First-principles data

[r2SCAN] Ca3Pt7Zn2 (space group R-3m): volume = 18.1 Å³ per atom
[r²SCAN+rVV10] α-SnS (space group Pnma): volume = 24.5 Å³ per atom [experimental value: volume = 24.31 Å³/atom (diffraction)]
[r2SCAN] CrMnRh4Al2 (space group P4/mmm): volume = 13.6 Å³ per atom
[r2SCAN] Pt6SnBi (space group P4/mmm): volume = 17.0 Å³ per atom
[r²SCAN+rVV10] CaBiSbO6 (space group P312): volume = 13.9 Å³ per atom
[PBEsol] Au9Zn2Cu (space group Cmmm): volume = 16.0 Å³ per atom
[r2SCAN] LuBi3O6 (space group R-3): volume = 16.9 Å³ per atom
[r²SCAN+rVV10] C20H20Cl2CoN4O10 (space group P-1): volume = 9.8 Å³ per atom
[MACE-MPA-0 (machine-learned potential)] CuHgAlTe3 (space group Cm): volume = 31.1 Å³ per atom
[r²SCAN+rVV10] Cu2Ge2Te3 (space group P1): volume = 25.9 Å³ per atom
[r2SCAN] TaAsO4 (space group Pna2_1): volume = 13.3 Å³ per atom
[r2SCAN] MoMnSb2 (space group P2_1/m): volume = 20.3 Å³ per atom
[r²SCAN+rVV10] C14H9ClN4O2 (space group P21): volume = 10.6 Å³ per atom
[r²SCAN+U] Rb2PuBr2Cl4 (space group C2/m): volume = 33.9 Å³ per atom
[r2SCAN] Pt3BBi (space group C2/m): volume = 16.4 Å³ per atom
[BLYP] β-PbO2 (space group P42/mnm): volume = 15.5 Å³ per atom [experimental value: volume = 13.88 Å³/atom (diffraction)]